compound & space group & system & experiment & method & remark & result \\
\hline
Ba$_{2}$H$_{2}$Se & I4/mmm & - & - & GGA-PBEsol & - & V/N 23 Å3/atom \\
Cu$_{2}$GdLaO$_{2}$S$_{2}$ & P4mm & - & - & r²SCAN & - & Bader partial charge averaged over La sites 2.04 e; Bader partial charge averaged over Gd sites 2.08 e; Bader partial charge averaged over Cu sites 0.43 e; Bader partial charge averaged over O sites -1.34 e; Bader partial charge averaged over S sites -1.15 e \\
GaN$_{6}$Sc$_{5}$ & C2/m & - & - & HSE & - & calculated maximum bandgap in the neighbourhood of the Fermi energy 1.495 eV; calculated E$_{LUMO}$ − E$_{HOMO}$ 1.495 eV \\
Nb2CAs MAX phase & P63/mmc & - & - & RPBE & - & V/N 15 Å3/atom \\
GaMnSe$_{3}$ & Pnma & evaluated at temperature T = 600 K & - & r²SCAN & - & 50% thermal conductivity accumulation frequency at 100 nm grain size 45 cm⁻¹; 90% thermal conductivity accumulation frequency at 100 nm grain size 97 cm⁻¹ \\
Ge$_{11}$Si$_{3}$ & R3m & - & - & GGA-PBEsol & - & V/N 22 Å3/atom \\
Ca (111) in contact with B-terminated TiB$_{2}$ (0001) & - & - & - & r2SCAN+rVV10 & - & reversible work per unit area to separate the interface into two free surfaces 3.78 J/m²; work of adhesion (limited to the metal's work of cohesion) 1.12 J/m²; angle of contact 0 °; interface spacing 2.02 Å \\
CsO$_{2}$Sb & C2/c & evaluated at temperature T = 300 K & - & r²SCAN & - & lattice contribution to the thermal conductivity 1.3 W/(m K); lattice thermal conductivity κ$_{pure}$ of isotopically pure material 1.4 W/(m K); lattice contribution to the thermal conductivity with 100 nm grains 1.2 W/(m K); lattice thermal diffusivity 0.92 mm²/s; volumetric heat capacity at constant volume 1.47 MJ/(m³ K); heat-capacity-weighted anharmonic phonon linewidth as a percentage of frequency 4.2 \\
CaF$_{4}$Pd (112) surface & I4/mcm & terminated by F over 2 F & - & r²SCAN & - & surface energy γ 0.8 J/m² \\
NiO$_{4}$W & P2/c & spin-parallel state & NiO4W (P2/c): ordered moment = 2.25 μB (for Ni, by neutron diffraction, on a single crystal) & GGA-PBEsol & - & largest local magnetic moment (spin contribution) 1.499 μ_B \\
K8MgSc6GeS16 & P2/m & - & - & HSE & - & formation enthalpy -1.7 eV atom⁻¹ \\
ordered HgS$_{0.75}$Se$_{0.25}$ & Cm & - & - & HSE & - & V/N 27 Å3/atom \\
Ga$_{2}$NiRu (001) surface & P4/mmm & terminated by a half-occupied layer of Ga over NiRu & - & r²SCAN & - & surface energy γ 1.8 J/m² \\
Ge$_{0.34}$Te$_{0.37}$Se$_{0.29}$ glass & - & - & - & r2SCAN+rVV10 & a learned potential made the glass & mean Born effective charge of germanium 2.27 e; mean Born effective charge of selenium -1.65 e; mean Born effective charge of tellurium -0.75 e \\
F$_{8}$Na$_{3}$Ta & C2/c & holes & - & HSE06 + SOC & The holes are so heavy that they may hop rather than move in bands, which the calculation assumes & max. power factor/τ (T = 300 K) 4.5 ×10¹⁰ W/(m K² s); max. power factor/τ (T = 600 K) 4.0 ×10¹⁰ W/(m K² s); max. power factor/τ (T = 900 K) 3.5 ×10¹⁰ W/(m K² s) \\
Cl$_{10}$Mn$_{3}$Rb$_{4}$ & I4/mmm & - & - & r2SCAN+U+rVV10 & - & shortest Mn–Cl bond length 2.49 Å; shortest Rb–Cl bond length 3.23 Å \\
Cu2Ga2SeS3 & C2 & - & CuGaS1.5Se0.5 (alloy, I-42d): optical gap = 2.14 eV (absorption) & HSE & - & calculated min. direct gap 1.93 eV; calculated fundamental gap including spin–orbit effects 1.93 eV \\
Ag$_{2}$BaS$_{2}$ & P$\bar{3}$m1 & - & - & r²SCAN & - & shortest Ag–S bond length 2.66 Å; shortest Ba–S bond length 3.14 Å \\
Ag$_{3}$S$_{4}$Sb (100) surface & Pmn2$_{1}$ & terminated by AgS over AgSbS$_{2}$ & - & r²SCAN & - & calculated surface gap 0.52 eV \\
Hf$_{2}$KO$_{6}$Pb & C2/c & - & - & r²SCAN & - & V/N 17 Å3/atom \\
AgAlGe$_{2}$O$_{6}$ & C2/c & V$_{Ag}$ defect & - & r2SCAN with HSE06 band edges & further charges may be stable & unpaired electron count at charge 0 1; unpaired electron count at charge -1 0.00 \\
BiF$_{8}$K$_{2}$ & C2/m & - & - & HSE & - & calculated bandgap energy 3.8 eV \\
Li3VO4 & Pmn21 & at 300 K & - & r²SCAN & - & median mean free path of heat-carrying phonons 45 nm; median group velocity of heat-carrying phonons 3.5 km s⁻¹; median phonon scattering time for heat-carrying modes 12 ps \\
MgRh$_{3}$Sc$_{2}$ & P4/mmm & - & - & r²SCAN & - & modulus of rigidity 66.6 GPa; Young's modulus 173 GPa; negative ratio of transverse to axial strain 0.30; theoretical density 7.35 g/cm³; incompressibility K 141 GPa; universal anisotropy index A^U 0.05 \\
CsMn2O4 & Pmmn & - & - & r2SCAN+U & - & valence band edge splitting ΔE$_{v}$ between spin channels 1.59 eV; absolute difference between majority- and minority-spin CBM energies 0.79 eV \\
CoRu$_{3}$Sc$_{4}$ (211) surface & I4/mmm & - & - & r²SCAN & - & surface energy γ 2.1 J/m² \\
CrGe$_{6}$Sn$_{6}$Te$_{13}$ & R3 & - & - & r²SCAN & - & maximum local magnetic moment 3.85 μ_B; saturation magnetic polarisation J$_{s}$ 0.06 T; absolute value of the spin polarization at E$_{F}$ 100 %; energy advantage of parallel spin alignment over the best alternative arrangement 32 meV per magnetic atom \\
EuI$_{2}$ & Pnma & - & - & r2SCAN+rVV10 & - & Eu root mean square displacement (1D RMSD) at 298 K 0.136 Å; I root mean square displacement (1D RMSD) at 298 K 0.137 Å \\
AlGa$_{5}$P$_{4}$Sb$_{2}$ & Pmm2 & - & - & TM & - & direction-averaged hole mass m$_{h}$ (harmonic mean) 0.249 m₀ \\
Br$_{6}$GaLiU & P$\bar{3}$1c & - & - & r2SCAN+U shifted to the HSE06 gap & - & calculated absorption edge offset above E$_{g}$ 0.13 eV; photon energy at which the direct absorption coefficient reaches 10 μm⁻¹ 3.95 eV; direct absorption coefficient at 589 nm 0.00 per μm; ideal solar cell efficiency for a 0.5 μm thick absorber with direct absorption only 10.5 % \\
LaPd5 & F-43m & on the lattice of LaCu5 & - & r²SCAN & - & density of states within about 0.2 eV of the Fermi energy 0.708 states/eV per atom; arithmetic mean of the Voigt and Reuss shear moduli 75.56 GPa; aggregate Young's modulus Y (VRH) 208.7 GPa; second-order elastic constant C$_{11}$ 368.1 GPa; second-order elastic constant C$_{12}$ 253.7 GPa; second-order elastic constant C$_{44}$ 91.04 GPa \\
Ag$_{2}$Au$_{5}$Mg$_{2}$ & P$\bar{1}$ & - & - & r²SCAN & - & L* value 90; color coordinate a* -1; b* coordinate in CIELAB colour space 15; C* value in CIELAB color space 15 \\